[PET-OMAD-S (machine-learned potential)] AgInTe₂ chalcopyrite: elastic modulus C44 = 22.17 GPa, frequency of the highest optical mode at Γ in the computed cell = 165.7 1/cm, polycrystalline Poisson's ratio ν (Hill average) = 0.323, longitudinal sound velocity vl (polycrystalline) = 3.207 km s⁻¹, vt (polycrystal) = 1.639 km s⁻¹, Debye temperature (elastic) = 170.1 K [lab value: longitudinal speed of sound 3.125 km/s (polycrystal, 295 K, ultrasonic pulse-echo), transverse speed of sound 1.516 km/s (diamond-like, ceramic, ultrasonic resonance interference), Debye temperature 156 K (chalcopyrite, calorimetric, 0 K value, low-temperature specific heat)]
[PET-MAD-S 1.6 (machine-learned potential)] Ga1 N2 Y1 [P4̄m2, No. 115]: elastic modulus C44 = 48.93 GPa, polycrystalline Poisson's ratio ν (Hill average) = 0.361, longitudinal sound velocity vl (polycrystalline) = 6.088 km s⁻¹, vt (polycrystal) = 2.843 km s⁻¹, Debye temperature (elastic) = 390.3 K
[DFT (PBEsol)] Si1 Sn1 [P6̄m2, No. 187]: elastic modulus C44 = 27.60 GPa, polycrystalline Poisson's ratio ν (Hill average) = 0.249, Vickers hardness (empirical model) = 5.628 GPa, longitudinal sound velocity vl (polycrystalline) = 4.954 km s⁻¹, vt (polycrystal) = 2.862 km s⁻¹, Debye temperature (elastic) = 316.2 K
[DFT (PBEsol)] Hf1 Zn3 [Pm3̄m, No. 221]: elastic modulus C44 = 81.95 GPa, polycrystalline Poisson's ratio ν (Hill average) = 0.314, longitudinal sound velocity vl (polycrystalline) = 4.274 km s⁻¹, vt (polycrystal) = 2.225 km s⁻¹, Debye temperature (elastic) = 296.1 K
[PET-OMAD-S (machine-learned potential)] delafossite LaCuO₂: elastic modulus C44 = 7.97 GPa, polycrystalline Poisson's ratio ν (Hill average) = 0.429
[PET-OMAD-S (machine-learned potential)] As2 B1 Ga1 [R3m, No. 160]: elastic modulus C44 = 48.20 GPa, polycrystalline Poisson's ratio ν (Hill average) = 0.247, Vickers hardness (empirical model) = 8.070 GPa, longitudinal sound velocity vl (polycrystalline) = 5.463 km s⁻¹, vt (polycrystal) = 3.167 km s⁻¹, Debye temperature (elastic) = 399.7 K
[DFT (PBE)] zinc-blende ZnS [F-43m]: elastic modulus C44 = 46.03 GPa, polycrystalline Poisson's ratio ν (Hill average) = 0.298, longitudinal sound velocity vl (polycrystalline) = 5.345 km s⁻¹, vt (polycrystal) = 2.866 km s⁻¹, Debye temperature (elastic) = 350.7 K [lab value: C44 44.8 GPa (zincblende), Poisson's ratio 0.318 (zincblende, polycrystal, CVD multispectral grade), longitudinal speed of sound 5.51 km/s (β), transverse speed of sound 2.56 km/s (sphalerite, mean value for mineral), Debye temperature 339 K (zincblende, calorimetric, low-temperature limit)]
[DFT (PBEsol)] ilmenite-type CdSnO₃: elastic modulus C44 = 31.37 GPa, frequency of the highest optical mode at Γ in the computed cell = 595.9 1/cm, polycrystalline Poisson's ratio ν (Hill average) = 0.358, longitudinal sound velocity vl (polycrystalline) = 5.373 km s⁻¹, vt (polycrystal) = 2.529 km s⁻¹, Debye temperature (elastic) = 359.8 K [lab value: CdSnO3 (perovskite structure, Pnma): longitudinal speed of sound 6.33 km/s (polycrystal), transverse speed of sound 3.38 km/s (polycrystal)]
[DFT (PBEsol)] fcc Au, at 6 gigapascals: elastic modulus C44 = 46.75 GPa, polycrystalline Poisson's ratio ν (Hill average) = 0.431, longitudinal sound velocity vl (polycrystalline) = 3.555 km s⁻¹, vt (polycrystal) = 1.239 km s⁻¹, Debye temperature (elastic) = 164.9 K [lab value: Au (Fm-3m) at ambient pressure: Poisson's ratio 0.42, longitudinal speed of sound 3.24 km/s (approximate), transverse speed of sound 1200 m/s (293 K, hard-drawn); Au (fcc, Fm-3m) at ambient pressure: C44 42 GPa, Debye temperature 165 K (0 K, calorimetric)]
[EAM (force field)] Ag1 Al1 Cu1 [P3m1, No. 156]: elastic modulus C44 = 32.81 GPa, polycrystalline Poisson's ratio ν (Hill average) = 0.360, longitudinal sound velocity vl (polycrystalline) = 4.874 km s⁻¹, vt (polycrystal) = 2.282 km s⁻¹, Debye temperature (elastic) = 307.7 K
[DFT (PBEsol)] Cd2 Hg1 Se3 [I4̄m2, No. 119]: elastic modulus C44 = 22.07 GPa, polycrystalline Poisson's ratio ν (Hill average) = 0.369, longitudinal sound velocity vl (polycrystalline) = 3.346 km s⁻¹, vt (polycrystal) = 1.525 km s⁻¹, Debye temperature (elastic) = 167.5 K
[DFT (PBEsol)] Cd1 Hg1 S2 [P3m1, No. 156]: elastic modulus C44 = 13.73 GPa, polycrystalline Poisson's ratio ν (Hill average) = 0.377, longitudinal sound velocity vl (polycrystalline) = 3.635 km s⁻¹, vt (polycrystal) = 1.616 km s⁻¹, Debye temperature (elastic) = 185.3 K